crystal; space group; system; measured; method; remark; maximum zone-center phonon frequency (no LO-TO splitting) [1/cm]
rhombohedral BaIrGe2; R-3m, No. 166; -; -; PBEsol; without LO-TO splitting; 195
tetragonal NaCu2VSe4; P-42m, No. 111; on the lattice of AgCu2VSe4; -; HSE06; without LO-TO splitting; 371
rhombohedral Tl2Ga2Se3Te; R3m, No. 160; +0.8% biaxial strain in the (0001) plane; -; r2SCAN+D3(BJ); without LO-TO splitting; 282
MgZnGa4O8; R3m; -; -; PET-MAD-S 1.6 (machine-learned potential); without LO-TO splitting; 712
monoclinic VW2CN2; C2, No. 5; -; -; HSE06; without LO-TO splitting; 750
orthorhombic In2GaPAs2; Imm2, No. 44; -; -; r²SCAN; without LO-TO splitting; 324
PbSn2ZnTe4; C2/m; -; -; r²SCAN; without LO-TO splitting; 122
rhombohedral CsBrF2; R-3m, No. 166; +0.75% biaxial strain in the (0001) plane; -; PBEsol; without LO-TO splitting; 450
hexagonal silicon(IV) oxide; P6_322, No. 182; +0.8% uniaxial strain along [0001]; unstrained SiO2 (P42/mnm): highest zone-centre phonon = 966.2 cm⁻¹ (Raman); PBEsol; without LO-TO splitting; 1224
Ti3Ir2Pd; P4/mmm; -; -; PBEsol; without LO-TO splitting; 299
tetragonal TiGe; P4/mmm, No. 123; -; -; r²SCAN; without LO-TO splitting; 285
NbNi2; Immm; -; -; PBEsol; without LO-TO splitting; 243
rhombohedral ScGaO3; R-3, No. 148; -; -; PBEsol; without LO-TO splitting; 658
monoclinic Ru2AsP3; Pm, No. 6; -; -; r²SCAN; without LO-TO splitting; 479
Nb2Co2GaP; I-42d; -; -; MACE-MPA-0 (machine-learned potential); without LO-TO splitting; 241
KRhO2; P63/mmc; -; -; r²SCAN; without LO-TO splitting; 544
triclinic Ag2HgBr2I2; P1, No. 1; -; -; PET-OMat-S (machine-learned potential); without LO-TO splitting; 132
orthorhombic RbVOF3; Pbam, No. 55; -; -; r2SCAN+U; without LO-TO splitting; 1040
trigonal lead metaantimonate; P-31m, No. 162; -; -; r²SCAN; without LO-TO splitting; 659
orthorhombic LuSbO4; Cmmm, No. 65; -; -; LDA; without LO-TO splitting; 757
tetragonal AgHg2GaTe4; I-42m, No. 121; -; -; LDA; without LO-TO splitting; 210
orthorhombic TaNb; Cmme, No. 67; -; -; PBEsol; without LO-TO splitting; 174
cristobalite-type PNO; I2_12_12_1, No. 24; -1% biaxial strain in the (010) plane; -; r²SCAN; without LO-TO splitting; 1287
RbCrS2; R3m; +2% biaxial strain in the (10-10) plane; -; PBEsol; without LO-TO splitting; 310